Calculated properties

[LDA] B2 TiFe: density of states N(E) averaged over approximately EF ± 0.2 eV = 0.313 states/eV per atom, average vF = 4.277 10⁵ m/s, Hill shear modulus = 102.8 GPa, Hill-averaged Young's modulus = 267.9 GPa, C11 = 439.2 GPa, C12 = 120.5 GPa [observed: C11 310 GPa (B2 (CsCl type), ultrasonic resonance and velocity), C12 86 GPa (B2 (CsCl type), ultrasonic resonance and velocity)]
[r²SCAN] AlB2-type ScB2: density of states N(E) averaged over approximately EF ± 0.2 eV = 0.281 states/eV per atom, average vF = 6.304 10⁵ m/s, direction-averaged Drude plasma frequency = 5.587 eV, Drude ħω_p (ab-plane component) = 5.715 eV, c-axis Drude plasma frequency = 5.320 eV, bulk resistivity × MFP, directional mean = 10.56 10⁻¹⁶ Ω m²
[PBE+SOC] TiSi2 (Fm-3m): density of states N(E) averaged over approximately EF ± 0.2 eV = 1.117 states/eV per atom, average vF = 3.449 10⁵ m/s, largest single-site spin moment (m_max) = 0.000 Bohr magnetons
[r²SCAN] In2NAs (R3m): density of states N(E) averaged over approximately EF ± 0.2 eV = 0.162 states/eV per atom, average vF = 3.751 10⁵ m/s, direction-averaged Drude plasma frequency = 1.871 eV, Drude ħω_p (ab-plane component) = 2.077 eV, c-axis Drude plasma frequency = 1.370 eV, bulk resistivity × MFP, directional mean = 61.20 10⁻¹⁶ Ω m²
[PBEsol] Cd3SnTe4 (P4/mmm): density of states N(E) averaged over approximately EF ± 0.2 eV = 0.287 states/eV per atom, Hill shear modulus = 24.15 GPa, Hill-averaged Young's modulus = 63.09 GPa, C11 = 82.37 GPa, C12 = 50.31 GPa, C13 = 27.29 GPa
[PBE] MgCNi3 (Pm-3m): density of states N(E) averaged over approximately EF ± 0.2 eV = 0.895 states/eV per atom
[PBEsol] Zr2HfC3 (I4/mmm): density of states N(E) averaged over approximately EF ± 0.2 eV = 0.143 states/eV per atom, Hill shear modulus = 176.2 GPa, Hill-averaged Young's modulus = 425.4 GPa, C11 = 470.5 GPa, C12 = 149.3 GPa, C13 = 106.2 GPa
[PBE] TiMo3CN (Imm2): density of states N(E) averaged over approximately EF ± 0.2 eV = 0.506 states/eV per atom
[PBEsol] Ni4GeSi3 (R3): density of states N(E) averaged over approximately EF ± 0.2 eV = 0.359 states/eV per atom, Hill shear modulus = 47.64 GPa, Hill-averaged Young's modulus = 131.6 GPa, C11 = 271.3 GPa, C12 = 145.7 GPa, C13 = 141.9 GPa
[PW91] Ta3Sb (Pm-3n): density of states N(E) averaged over approximately EF ± 0.2 eV = 0.346 states/eV per atom
[r²SCAN] NbRh (P4/mmm): density of states N(E) averaged over approximately EF ± 0.2 eV = 0.781 states/eV per atom, average vF = 6.374 10⁵ m/s, direction-averaged Drude plasma frequency = 7.691 eV, Drude ħω_p (ab-plane component) = 7.643 eV, c-axis Drude plasma frequency = 7.787 eV, bulk resistivity × MFP, directional mean = 5.787 10⁻¹⁶ Ω m²
[LDA] TaNbC2 (P4/mmm): density of states N(E) averaged over approximately EF ± 0.2 eV = 0.337 states/eV per atom, average vF = 8.606 10⁵ m/s
[PBEsol] ZrNi2Si2 (I4/mmm): density of states N(E) averaged over approximately EF ± 0.2 eV = 0.581 states/eV per atom, Hill shear modulus = 87.32 GPa, Hill-averaged Young's modulus = 226.4 GPa, C11 = 276.8 GPa, C12 = 112.2 GPa, C13 = 150.9 GPa
[LDA] AlB2-type VB2, under 15 GPa pressure: density of states N(E) averaged over approximately EF ± 0.2 eV = 0.360 states/eV per atom, average vF = 5.350 10⁵ m/s, direction-averaged Drude plasma frequency = 6.478 eV, Drude ħω_p (ab-plane component) = 6.187 eV, c-axis Drude plasma frequency = 7.025 eV, bulk resistivity × MFP, directional mean = 6.829 10⁻¹⁶ Ω m²
[PBEsol] HfZrAlN3 (I4mm): density of states N(E) averaged over approximately EF ± 0.2 eV = 0.192 states/eV per atom, Hill shear modulus = 190.0 GPa, Hill-averaged Young's modulus = 458.7 GPa, C11 = 520.3 GPa, C12 = 143.2 GPa, C13 = 129.3 GPa
[PBE] NbCo2Cu (P4/mmm), on the lattice of NbCo2Al: density of states N(E) averaged over approximately EF ± 0.2 eV = 1.434 states/eV per atom, average vF = 2.655 10⁵ m/s